NbZnPt2 [P4/mmm]; PBEsol+DMFT; Sommerfeld constant 9.596 mJ/(mol K²)
AgCo [R-3m, no. 166], +0.8% biaxial strain in the (0001) plane; PBEsol+DMFT; Sommerfeld constant 94.90 mJ/(mol K²)
Co5Ta4, thin film exposing the (100) face, about 12 Å thick ({110} on the underlying cubic axes); PBEsol+DMFT; Sommerfeld constant 29.412 mJ/(mol K²)
Au5Co [Cmmm, no. 65], on the lattice of CoPt5; PBEsol+DMFT; Sommerfeld constant 104.52 mJ/(mol K²)
MoP [P-6m2], +3% shear strain between [0001] and [11-20]; PBEsol+DMFT; Sommerfeld constant 1.996 mJ/(mol K²) [measured: MoP (P-6m2): Sommerfeld coefficient = 2.38 mJ/(mol K²) (from the heat capacity, on a single crystal)]
Au2Co3Ta2 [R-3m, no. 166]; PBEsol+DMFT; Sommerfeld constant 18.480 mJ/(mol K²)
(10-10) NiZrGe surface [P63mc, no. 186], 3.5 Å film; PBEsol+DMFT; Sommerfeld constant 17.418 mJ/(mol K²)
RuBaPF [P4/nmm, no. 129], -1% uniaxial strain along [100]; PBEsol+DMFT; Sommerfeld constant 2.800 mJ/(mol K²)
NbZrCN [P4/mmm, no. 123]; PBEsol+DMFT; Sommerfeld constant 3.684 mJ/(mol K²)
Cd5FeZr6 [Immm, no. 71]; PBEsol+DMFT; Sommerfeld constant 15.74 mJ/(mol K²)
InNiBi [F-43m], (110) surface, 4.5 Å film; PBEsol+DMFT; Sommerfeld constant 3.600 mJ/(mol K²)
CoSbTe [Pmn21, no. 31]; PBEsol+DMFT; Sommerfeld constant 2.328 mJ/(mol K²)